We ran r2SCAN on Pd6PtIn2 in Fmmm and found that its bulk resistivity times mean free path along the axis where the product is largest is 11.6 ×10⁻¹⁶ Ω m².
When cubic SiC (carborundum) in No. 223 is calculated with HSE06, the calculated band gap is 2.85 eV. In experiments on SiC (α, P63mc), the band gap is 3.02 eV (indirect).
We ran HSE06 on triclinic Cu4O(SeO3)3 in No. 2 and found that its calculated minimum direct energy gap is 3.28 eV.
We ran HSE06 on V_Ti in ordered inverse spinel dizinc titanate (remark: further charges may be stable) and found that its E(+3/+1) - E_VBM is 0.81 eV, its E_CBM - E(+3/+1) is 3.35 eV, its E(+1/0) - E_VBM is 0.89 eV, its E_CBM - E(+1/0) is 3.27 eV, its E(0/−1) - E_VBM is 1.39 eV and its E_CBM - E(0/−1) is 2.77 eV.
When wurtzite InN in P63mc (-1.6% uniaxial strain along [11-20]) is calculated with HSE06, the calculated Eg^dir is 0.692 eV, the E_strained − E_unstrained is 1.726 meV per atom and the uniaxial tensile stress (negative in compression) is -2.833 GPa. Experimentally, unstrained InN (P63mc) has a band gap of 0.7 eV (photoluminescence).
We ran r2SCAN on orthorhombic Mg3RhCu in No. 63 and found that its reflectivity for light of wavelength 450 nm is 56 %, its reflectivity for light of wavelength 550 nm is 53 %, its reflectivity for light of wavelength 633 nm is 58 % and its reflectivity for light of wavelength 650 nm is 61 %.
We ran r2SCAN+rVV10 on ZrPtGe(001) [Pnma] on a TlErS2(0001) [R-3m] substrate (remark: this method failed a lab check: work of separation) and found that its separation work is 0.95 J m-2.
We ran r2SCAN+rVV10 on rhombohedral LaYBiAs in No. 160 and found that its perceptual lightness L* is 65, its CIE 1976 a* coordinate is 1, its CIELAB b* (+ yellow, − blue) is -5 and its C* is 5.
We ran r2SCAN+rVV10 on ZrMo2(111) [Fd-3m] on a TiS2(0001) [P-3m1] substrate and found that its closest atomic contact across the interface is 2.40 angstrom and its interfacial dipole is -2.22 eV.
We ran r2SCAN+rVV10 on triclinic AuIn8As7S32 in No. 1 and found that its incompressibility is 22 GPa.
We ran r2SCAN+SOC on negative charge carriers (e⁻) in zinc-blende mercury(II) telluride (remark: The undoped crystal's own electrons and holes change the coefficient by 10 μV/K or more up to 10¹⁸ per cm³ at 300 K, up to 10¹⁹ at 600 K and up to 10¹⁹ at 900 K, and the second set's often at heavier doping and lower temperature too. Those values hang on the gap, and on giving electrons and holes the same relaxation time. r2SCAN can close a real gap. HSE06 gives these bands no gap) and found that its (PF/τ)_max (300 K) is 1.1 ×10¹⁰ W/(m K² s), its (PF/τ)_max (600 K) is 4.0 ×10¹⁰ W/(m K² s) and its (PF/τ)_max (900 K) is 15 ×10¹⁰ W/(m K² s).
When monolayer α-In2Se3 (tetrahedral In down) on Bi(0001) is calculated with r2SCAN+rVV10 with HSE06 band edges (remark: this method failed a lab check: a barrier's change between two contacts, against spectra), the barrier height ΦBn is 0.361 eV and the barrier height ΦBp is 1.177 eV.
We ran a hybrid's calculation of manganese's light (HSE06 ΔSCF on r2SCAN+U's structure, scaled to measurement) on Mg13Al2O16 in R-3m and found that its luminescence energy of divalent manganese is 1.86 eV.
When tetragonal Au4InBi2Sb in No. 139 is calculated with r2SCAN+rVV10, the G is 16.3 GPa, the Young modulus is 46.0 GPa, the transverse contraction ratio is 0.41, the mass density is 12.5 g/cc, the hydrostatic bulk modulus is 85.8 GPa and the universal elastic anisotropy index is 29.
We ran SevenNet-l3i5 (machine-learned potential) on rhombohedral CdZn3Te4 in No. 160 and found that its volume is 31.2 Å³ per atom.
We ran PBEsol on orthorhombic Fe2CoAl2Ga2 in No. 69 (-4.5% biaxial strain in the (001) plane) and found that its electronic density of states near the Fermi level (within about 0.2 eV) is 0.550 states/eV per atom, its E_strained − E_unstrained is 71.52 meV per atom and its average in-plane stress (tensile positive) is -21.39 GPa.
We ran r2SCAN on orthorhombic BaAg5Ga7 in No. 44 and found that its calculated band gap is 0.00 eV.
We ran r2SCAN0 on hexagonal Ti3GeC2 in No. 194 and found that its a is 3.067 angstrom and its cell parameter along the c axis is 17.713 angstrom. When Ti3GeC2 (P63/mmc) is measured, a = 3.07, c = 17.76 Å.
When cubic Ta2MoPt in No. 225 is calculated with HSE06, the electronic density of states near the Fermi level (within about 0.2 eV) is 0.826 states/eV per atom and the average band velocity magnitude at EF is 4.371 10⁵ m/s.
When chalcopyrite copper indium disulfide in No. 122 is calculated with MS2, the a is 5.524 angstrom and the cell parameter along the c axis is 11.138 angstrom. Experimentally, it has a = 5.55, c = 11.08 Å (chalcopyrite).
When a Rb2Se(110) [Fm-3m]/ZnO(11-20) [P6_3mc] stack is calculated with r2SCAN+rVV10 with HSE06 band edges, the valence band lineup (Rb2Se measured from ZnO) is 1.78 eV and the conduction band lineup (Rb2Se measured from ZnO) is 1.89 eV.
We ran r2SCAN with HSE06 band edges on O_i in orthorhombic Cs3IO5 in No. 63 and found that its unpaired electron count at charge +1 is 1, its unpaired electron count at charge 0 is 0.00, its unpaired electron count at charge -1 is 1 and its unpaired electron count at charge -2 is 0.00.
When Dy2Ru2O7 in Fd-3m is calculated with r2SCAN, the mean Dy on-site force constant is 198 N/m, the mean Ru on-site force constant is 447 N/m and the mean O on-site force constant is 205 N/m.
We ran HSE06 on trigonal La2YO3 in No. 164 (-1.2% biaxial strain in the (0001) plane) and found that its calculated band gap is 0.00 eV.